First-principles data

When MgSiPSb (I212121) is calculated with BEEF-vdW, the bulk modulus B_0 is 53 GPa.
We ran DFT-r2SCAN on AgPtO2 (P2/m) and found that its bulk modulus B_0 is 143 GPa.
When Pd4MgAl3 (Im-3m) is calculated with PET-OMAD-S (machine-learned potential), the bulk modulus B_0 is 141 GPa.
When Zr2NiSi3 (Fmmm) is calculated with DFT-r2SCAN, the bulk modulus B_0 is 156 GPa.
We ran DFT-r2SCAN on CaMg4Pd5 (P4/mmm) and found that its bulk modulus B_0 is 92 GPa.
We ran SevenNet-l3i5 (machine-learned potential) on ordered BaMnNiSb0.5As1.5 (C2) and found that its bulk modulus B_0 is 47 GPa.
We ran PET-MAD, Reuss's bound at 300 K, on a structure that the potential relaxed and DFT didn't on marcasite-type FeSe2 (Pnnm) and found that its bulk modulus B_0 is 114 GPa. When it is measured, the bulk modulus is 114.1 GPa (marcasite type (ferroselite), single crystal, 298 K, third-order Birch-Murnaghan fit, pressure derivative fixed at 4.6, X-ray diffraction under pressure).
When Ti4Nb4Pt9 (I4mm) is calculated with DFT-PBEsol, the bulk modulus B_0 is 238 GPa.
We ran r2SCAN+rVV10 on Ba4WN4Cl2 (P21/m) and found that its bulk modulus B_0 is 34 GPa.
When NbPSe (Immm) is calculated with DFT-r2SCAN, the bulk modulus B_0 is 134 GPa.
We ran DFT-r2SCAN on Zr4CrZn3 (P4/mmm) and found that its bulk modulus B_0 is 107 GPa.
When YSc2MgPt2 (P-3m1) is calculated with DFT-r2SCAN, the bulk modulus B_0 is 88 GPa.
When Ru2MnAl (P4/mmm) is calculated with DFT-r2SCAN, the bulk modulus B_0 is 216 GPa.
We ran DFT-r2SCAN on Ca2AuP (P21/m) and found that its bulk modulus B_0 is 57 GPa.
We ran DFT-r2SCAN on ordered HgSe0.5S0.5 (P-4m2) (m/n superlattice, m = 2, n = 2) and found that its bulk modulus B_0 is 54 GPa.
When NiCu3Al3 (R3m) is calculated with DFT-PBEsol, the bulk modulus B_0 is 136 GPa.
We ran r2SCAN+rVV10 on rocksalt PbTe and found that its bulk modulus B_0 is 45 GPa. As measured, it has a bulk modulus of 45.6 GPa (rock salt, 0 K, ultrasonic wave velocity in single crystal).
We ran DFT-PBEsol on Mg6Rh3Sn (P4/mmm) and found that its bulk modulus B_0 is 69 GPa.
When Mo2Rh5Ir (Amm2) is calculated with DFT-r2SCAN, the bulk modulus B_0 is 308 GPa.
We ran DFT-r2SCAN on Sc3Hf3FeTe2 (Amm2) and found that its bulk modulus B_0 is 92 GPa.
When YRu2SiC (Cmcm) is calculated with DFT-r2SCAN, the bulk modulus B_0 is 195 GPa.
We ran DFT-r2SCAN on GaAlN2 (P3m1) and found that its bulk modulus B_0 is 204 GPa.
When alpha-P3N5 (C2/c) is calculated with DFT-r2SCAN, the bulk modulus B_0 is 153 GPa. Experiment gives P3N5 (Imm2) a bulk modulus of 116 GPa (powder, synchrotron XRD in a diamond anvil cell to 32.6 GPa).
When MgVRh2 (Fm-3m) is calculated with PET-OMat-S (machine-learned potential), the bulk modulus B_0 is 175 GPa.